[PBEsol] rutile SnO2 [P42/mnm], +1% uniaxial strain along [001]: lowest zone-center optical phonon frequency (negative if imaginary) = 105.6 cm-1, Tr(κL)/3 at 300 K = 37.01 W m⁻¹ K⁻¹, κL (⊥ c, 300 K) = 31.84 W m⁻¹ K⁻¹, lattice thermal conductivity in the c direction at 300 K = 47.34 W m⁻¹ K⁻¹, κl,avg (300 K, no isotope scattering) = 38.87 W m⁻¹ K⁻¹ [observed: unstrained SnO2 (P42/mnm): thermal conductivity = 30.3 W/(m K) (ceramic, 311 K, 98% SnO2, bulk density 6.62 g/cm3); unstrained SnO2 (rutile, P42/mnm): thermal conductivity = 55 W/(m K) (in the basal plane); unstrained SnO2 (tetragonal, P42/mnm): thermal conductivity = 51.4 W/(m K) (single crystal, along c, 298 K, laser flash)]
[HSEsol] BeZnS2 [P-4m2], -1.2% uniaxial strain along [100]: calculated band gap Eg = 3.85 eV
[r2SCAN+rVV10] Si5As3H [P21/m, #11]: atomic volume = 21.1 Å3/atom
[vdW-DF-cx] Nb [Im-3m], at 6 GPa: atomic volume = 17.1 Å3/atom [observed: Nb (Im-3m) at ambient pressure: volume = 18.07 Å³/atom (diffraction)]